Experimentally, Y (hexagonal, P63/mmc) at ambient pressure has a bulk modulus of 41.2 GPa. PET-OMAD-S (machine-learned potential) predicts that hcp Y [P63/mmc] (at 2 GPa) has a bulk elastic modulus of 41 GPa.
DFT-PBEsol gives rock salt ScAs [Fm3̄m] a bulk elastic modulus of 93 GPa.
As measured, unstrained BN (zincblende, F-43m) has a bulk modulus of 401 GPa (ceramic). rev-vdW-DF2 gives hexagonal BN [P6̄m2] ((0001) in-plane biaxial strain of +3%) a bulk elastic modulus of 105 GPa.
r²SCAN+rVV10 gives Sc2CF2 [R-3m] a bulk elastic modulus of 64 GPa.
DFT (r2SCAN) gives tetragonal PrFeRu₃Si₄ [I4/mmm] a bulk elastic modulus of 166 GPa.
DFT-PBEsol gives trigonal SrCd₂Sb₂ [P3̄m1] a bulk elastic modulus of 43 GPa.
DFT-PBEsol gives ZnAl2Te4 [I-4] a bulk elastic modulus of 34 GPa.
PET-OMat-S (machine-learned potential) gives tetragonal InGa₂PAs₂ [I4̄m2] a bulk elastic modulus of 60 GPa.